{"formula": "cassiterite (tin dioxide)", "observed": "shear modulus 98 GPa (polycrystal, ultrasonic), Young's modulus 262 GPa (single crystal, Voigt-Reuss-Hill average of ultrasonic elastic constants)", "xc": "r²SCAN", "shear modulus [GPa]": 98, "Young's modulus [GPa]": 255}
{"formula": "Tl2(BH4)Br", "sg": "R3m", "xc": "r2SCAN+rVV10", "shear modulus [GPa]": 7.3, "Young's modulus [GPa]": 19.5}
{"formula": "B₂Co₃Y", "sg": "P6/mmm, no. 191", "xc": "r²SCAN", "shear modulus [GPa]": 140.2, "Young's modulus [GPa]": 344}
{"formula": "Ba2PdCu3", "sg": "P6/mmm", "xc": "r²SCAN", "shear modulus [GPa]": 22, "Young's modulus [GPa]": 57}
{"formula": "InGaO3", "sg": "Pnma", "case": "no spin", "xc": "GGA-PBE", "shear modulus [GPa]": 73, "Young's modulus [GPa]": 192}
{"formula": "CuGaTi", "sg": "P6₃/mmc, no. 194", "case": "non-spin-polarized", "xc": "r²SCAN", "shear modulus [GPa]": 77, "Young's modulus [GPa]": 194}
{"formula": "CuFePtRh", "sg": "P4mm, no. 99", "xc": "r²SCAN", "shear modulus [GPa]": 62, "Young's modulus [GPa]": 171}
{"formula": "B₃F₁₃Li₄", "sg": "R3, no. 146", "xc": "GGA-PBE", "shear modulus [GPa]": 9.4, "Young's modulus [GPa]": 23}
{"formula": "AuPo₃RbSn", "sg": "P4cc, no. 103", "xc": "r2SCAN+rVV10", "shear modulus [GPa]": 8, "Young's modulus [GPa]": 21}
{"formula": "B₂H₃Nb₃", "sg": "Pmmn, no. 59", "xc": "r²SCAN", "shear modulus [GPa]": 115, "Young's modulus [GPa]": 296}
{"formula": "Th2Sn", "sg": "I4/mcm", "xc": "r²SCAN", "shear modulus [GPa]": 39, "Young's modulus [GPa]": 101}
{"formula": "AgHg2InSe4", "sg": "I-42m", "xc": "r2SCAN+rVV10", "shear modulus [GPa]": 12, "Young's modulus [GPa]": 33}
{"formula": "Li2TiO3", "sg": "Immm", "xc": "r²SCAN", "shear modulus [GPa]": 98.6, "Young's modulus [GPa]": 239}
{"formula": "HoZn₂", "sg": "Imma, no. 74", "xc": "GGA-PBE", "shear modulus [GPa]": 39.4, "Young's modulus [GPa]": 99}
{"formula": "Be₃Ni₂Si", "sg": "P3̄m1, no. 164", "xc": "GGA-PBE", "shear modulus [GPa]": 71, "Young's modulus [GPa]": 188}
{"formula": "B₇CLa", "sg": "P3̄m1, no. 164", "xc": "r²SCAN", "shear modulus [GPa]": 178, "Young's modulus [GPa]": 405}
{"formula": "BaO₆PbV₂", "sg": "Fm3̄m, no. 225", "xc": "GGA-PBE", "shear modulus [GPa]": 93.7, "Young's modulus [GPa]": 238}
{"formula": "NaNi2AlO6", "sg": "Cm", "case": "no spin", "xc": "r2SCAN+rVV10", "shear modulus [GPa]": 57.3, "Young's modulus [GPa]": 143}
{"formula": "cubic antiperovskite OSiSr₃", "sg": "Pm3̄m, no. 221", "case": "non-spin-polarized", "xc": "r²SCAN", "shear modulus [GPa]": 42, "Young's modulus [GPa]": 100}
{"formula": "AuBaPb", "sg": "P6₃/mmc, no. 194", "xc": "r²SCAN", "shear modulus [GPa]": 17, "Young's modulus [GPa]": 44}
{"formula": "VCrH2", "sg": "C2/m", "xc": "r²SCAN", "shear modulus [GPa]": 63, "Young's modulus [GPa]": 155}
{"formula": "Na2Ge2O5", "sg": "P4/nmm", "xc": "r²SCAN", "shear modulus [GPa]": 48, "Young's modulus [GPa]": 125}
{"formula": "RbVN2", "sg": "P4/nmm", "xc": "r2SCAN+rVV10", "shear modulus [GPa]": 37, "Young's modulus [GPa]": 95}
{"formula": "Au₂CaGa", "sg": "Cmcm, no. 63", "xc": "r²SCAN", "shear modulus [GPa]": 29, "Young's modulus [GPa]": 78}